Computed values

r2SCAN+rVV10 predicts that CsBa₃PbBi (Pmc2₁) has a bulk modulus of 17 GPa.
DFT-r2SCAN predicts that ScAuGe (P-62m) has a bulk modulus of 117 GPa.
DFT-r2SCAN gives YNiSi₃ (Cmmm) a bulk modulus of 128 GPa.
PET-OMat-S (machine-learned potential) predicts that calcite-type AlBO₃ has a bulk modulus of 200 GPa. Experimentally, it has a bulk modulus of 207.2 GPa (synchrotron powder XRD in a diamond anvil cell at room temperature).